Simulation summary

Hᵢ⁰ in La₂VRh₃As₄ in P-4m2 (simulation box of 30 atoms) was studied in DFT (r2SCAN), where its electronic DOS in a window of about ±0.4 eV centered on the Fermi energy equals 0.453 states/eV per atom, its spin polarisation of the electronic states near the Fermi level equals 8.40 %, its net magnetic moment of the simulation cell (spin only) equals 6.494 μ_B and its largest atomic spin magnetic moment equals 2.084 μ_B.

ZrGa in Cmcm was studied in DFT (r2SCAN), where its intensity reflection coefficient at 450 nm equals 43 %, its intensity reflection coefficient at 550 nm equals 40 %, its intensity reflection coefficient at 633 nm equals 47 % and its intensity reflection coefficient at 650 nm equals 47 %.

An isolated sheet of TiS₂ in R3m (5 monolayers) was studied in r2SCAN+D3(BJ) (remark: doubtful), where its CBM depth below vacuum equals 6.0 eV.

Within r2SCAN+rVV10, CsCuO (110) [Cmcm] covered by V₂AlC (0001) [P6₃/mmc] is found to have a smallest cross-interface atomic separation of 3.42 Å and an interfacial dipole of 3.04 eV.

Fe₂CuGe₂ in Pmma was studied in DFT (r2SCAN), where its u_rms(Ge) along a at 298 K equals 0.081 Å, its rms displacement of Ge along the b axis at 298 K equals 0.081 Å and its rms thermal displacement of Ge atoms parallel to c at 298 K equals 0.075 Å.

Rb3In3SnO8 in R-3m was studied in hybrid DFT (HSE06), where its calculated smallest direct gap equals 3.84 eV, its calculated band gap including spin-orbit coupling equals 3.72 eV and its calculated direct band gap with SOC equals 3.84 eV.

Within r2SCAN with HSE06 band edges, Si_Sb in BaBiSbO₆ in P-31c (remark: further charges may be stable) is found to have a zero-phonon transition energy for electron capture by the q = 0 defect of 1.43 eV, a reorganization energy for electron capture by the q = 0 defect of 1.06 eV, a mean phonon energy ħω for electron capture at q = 0 of 55 meV, a Huang–Rhys factor (lower bound) for electron capture in the 0 charge state of 19.3 and a classical activation energy for non-radiative electron capture by a centre of charge 0 of 0.03 eV.

Ba₂YInTe₅ in Cmc2₁ was studied in rVV10, where its calculated energy gap equals 0.5 eV. As measured, Ba2YInTe5 (Cmc21) has a band gap of 1.36 eV (powder, diffuse reflectance).

LaOSe in Cmce (at 300 K) was studied in DFT (r2SCAN), where its lattice contribution to the thermal conductivity along a within one grain of size 100 nm equals 1.1 W/mK, its lattice thermal conductivity along the b axis within a single 100 nm grain equals 2.9 W/mK and its κL along c in a single 100 nm grain equals 2.8 W/mK.

Within DFT (r2SCAN), Ta₂V₃B₂ in C2/m is found to have an average Bader charge of Ta of 0.84 e, an average Bader charge of V of 0.39 e and an average Bader charge of B of -1.43 e.

Within DFT (r2SCAN), IrO(PO4) in C2/c is found to have a saturation magnetic polarisation Js of 0.16 T and an electron spin polarisation at εF of -49 %.

Within HSE06 + spin-orbit coupling, n-type carriers in Sr₂CaSnSe₄ in P2/m is found to have a 900 K Seebeck coefficient when doped to 1e+18 carriers per cubic centimeter of -653 uV/K, a 900 K Seebeck coefficient when doped to 1e+19 carriers per cubic centimeter of -456 uV/K, a 900 K Seebeck coefficient when doped to 1e+20 carriers per cubic centimeter of -269 uV/K and a 900 K Seebeck coefficient when doped to 1e+21 carriers per cubic centimeter of -111 uV/K.